| compound | symmetry | system | theory | remark | result | experimental value |
|---|---|---|---|---|---|---|
| uranyl hydroxide (UO<sub>2</sub>(OH)<sub>2</sub>) | Cmce | - | r²SCAN+rVV10 | - | √⟨u²⟩ per Cartesian component for U at 298 K 0.074 Å; √⟨u²⟩ per Cartesian component for O at 298 K 0.104 Å; √⟨u²⟩ per Cartesian component for H at 298 K 0.149 Å | - |
| (10-14)-oriented MoFeN<sub>2</sub> surface | P6<sub>3</sub>/mmc | N-terminated, with FeMo beneath | r2SCAN | - | direction-averaged surface stress (tensile positive) 1.1 N/m | - |
| hcp holmium | P6<sub>3</sub>/mmc | - | vdW-DF-cx | - | second-order elastic constant C<sub>33</sub> 92.6 GPa; second-order elastic constant C<sub>44</sub> 27.5 GPa; second-order elastic constant C<sub>66</sub> 27.4 GPa | C33 79.6 GPa (295 K, measured values compiled by Hearmon), C44 25.9 GPa (single crystal) |
| monolayer WSe<sub>2</sub>/a-Ta<sub>0.7</sub>Mg<sub>0.3</sub>O<sub>2.05</sub> interface | - | - | dielectric-dependent PBE0 | a learned potential made the glass; this method failed its lab check | computed E<sub>g</sub> (insulator) 5.966 eV | - |